Calculations on Ba1 Os4 Sb12 (Im-3) with r2SCAN meta-GGA yield a volume of 24.4 Å³ per atom.
In the lab, Y(OH)3 (P63/m) shows a volume of 8.59 Å³/atom (diffraction). Calculations on hexagonal Y(OH)3 (P63/m) with r2SCAN meta-GGA yield a volume of 8.6 Å³ per atom.
With r²SCAN+U, we obtain for Be1 F6 Ni1 (R-3) a volume of 9.2 Å³ per atom.
Calculations on zinc-blende AlP (F-43m) (+0.8% uniaxial strain along [001]) with DFT-LDA yield a volume of 20.1 Å³ per atom.
With MACE-MPA-0 (machine-learned potential), we obtain for TlInIBr (P4mm) a volume of 37.1 Å³ per atom.
As measured, GeI2 (P-6m2) has a volume of 32.94 Å³/atom (diffraction). Calculations on GeI2 (Pnma) with r²SCAN+D4 yield a volume of 38.0 Å³ per atom.
With r2SCAN meta-GGA, we obtain for As2 Ir2 Sr1 (I4/mmm) a volume of 20.2 Å³ per atom.
Calculations on LiAl2 (I4/mmm) with DFT (PBE) yield a volume of 16.7 Å³ per atom.